AlGaTe$_3$ (Cc) / HSE06 / lowest optical phonon at the zone centre (negative if imaginary): 37.25 cm⁻¹
Ba2MgAu3Ga4 (P-4m2) / r2SCAN / interband ε2 (3 eV): 9.3 / interband ε2 (5 eV): 5.9
Mg2TaPt3Sb3 (Cc) / r2SCAN / elastic constant (C11): 201 GPa / elastic constant (C12): 84.8 GPa / elastic constant (C13): 78.4 GPa / elastic constant (C22): 199 GPa / elastic constant (C23): 82.0 GPa / elastic constant (C33): 205 GPa
La$_5$In$_2$Te$_2$ (Cmce) / r2SCAN+rVV10 / shear modulus: 20.6 GPa / Young's modulus: 54.4 GPa / Poisson ratio: 0.32 / density: 6.56 g/cm³ / hydrostatic bulk modulus: 49.4 GPa / universal anisotropy index: 0.83
CaMg$_6$MnO$_8$ (P4/mmm) / r2SCAN / mean spins with what they induce (Mn): 4.93 μB
Bi4MnS7 (C2/m), (31-1) surface, ending in S over Bi, from the bulk band edges / HSE06 / surface ionization energy: 5.3 eV
Ba$_2$RhAgGa (P4/nmm) / r2SCAN / interband ε2 (3 eV): 6.8 / interband ε2 (5 eV): 2.7
zinc-blende CdS (F$\bar{4}$3m) / revPBE / longitudinal speed of sound: 4.01 km/s / transverse speed of sound: 1.98 km/s / Debye temperature: 218 K [experiment: CdS (P63mc): longitudinal speed of sound = 4.5 km/s (300 K); CdS (wurtzite, P63mc): transverse speed of sound = 1.84 km/s, Debye temperature = 219 K (0 K)]
EuDyCuS$_3$ (Pnma) / HSE06 (remark: 4f levels left out) / calculated least direct gap: 1.51 eV
La3InSi (Fmm2) / r2SCAN / volume: 31 Å³/atom
Ca2Au7Zn2 (C2/m) / r2SCAN / formation energy: -0.5 eV/atom
Ba$_2$ZnTeO$_6$ (Fm$\bar{3}$m), (100) face, outermost layer a half-occupied layer of Ba, subsurface O / r2SCAN / surface energy: 1.2 J/m2
Ag$_6$InF$_{12}$ (R$\bar{3}$) / r2SCAN / calculated least direct gap slope with log volume: -0.76 eV / log moment slope with log volume: 0.16 / hydrostatic bulk modulus: 64.3 GPa
Fm-3m LiF(100) on P4/nmm AgLaOS(001), fit 2 / r2SCAN+rVV10 with HSE06 band edges / valence offset (film less substrate): -5.36 eV / conduction offset (film less substrate): 4.09 eV
amorphous Ge34Sb34Te32 / r2SCAN with HSE06's shift (remark: a learned potential made the glass; this method failed a lab check: Tauc gap, between like materials) / calculated Tauc gap: 0.310 eV
alpha-quartz SiO$_2$ (P3$_2$21), Mg substitutional on Si next to Na in an interstitial position (Mg$_{\mathrm{Si}}$–Na$_{\mathrm{i}}$) / r2SCAN / binding energy (positive if they attract) (Mg_Si(-1) + Na_i(+1) → Mg_Si–Na_i(0)): 1.43 eV / binding energy (positive if they attract) (Mg_Si(-2) + Na_i(+1) → Mg_Si–Na_i(-1)): 2.39 eV
TlPb$_2$PuCl$_8$ (Pmmm) / HSE06 / calculated band gap: 3.2 eV
Ac$_2$RuO$_6$ (P2$_1$/c), ruthenium-99 Mössbauer spectra / r2SCAN / isomer shift against Ru metal (Ru): 0.30 mm/s / quadrupole coupling (Ru): -0.61 mm/s / field gradient Vzz (Ru): -7.93 ×10²¹ V/m² / field gradient's asymmetry (Ru): 0.85
GdBiO$_3$ (P31m) / HSE06 / calculated band gap: 4.0 eV [experiment: GdBiO3 (fluorite-type cubic, Fm-3m): band gap = 2.25 eV (powder, UV-Vis diffuse reflectance)]
CaMn$_2$SnO$_6$ (R3) / r2SCAN+U / electron effective mass: 2.00 m_e
VWNiIr (Pmmm) / r2SCAN / calculated band gap: 0.0 eV
V4Ge2CN (P-3m1) / r2SCAN (remark: metallic, and in good metals electrons carry most of the heat) / bulk over shear modulus: 1.59 / longitudinal sound speed: 6.53 km/s / transverse sound speed: 3.82 km/s / mean sound speed: 4.23 km/s / Debye temperature: 554 K / minimum lattice thermal conductivity: 1.5 W/(m K)
Sr2CrN3 (P-1), Si on N's site, site 2i at 0.31 0.92 0.49 / r2SCAN with HSE06 band edges / unpaired electrons (charge +1): 0.00 / unpaired electrons (charge 0): 1 / unpaired electrons (charge -1): 0.00
AgMgGaTe$_3$ (Cm) / r2SCAN+rVV10 shifted to the HSE06 gap / refractive index at 589 nm (along b): 2.78 / refractive index at 589 nm (along a): 3.11 / refractive index at 589 nm (perpendicular to the ab plane): 3.25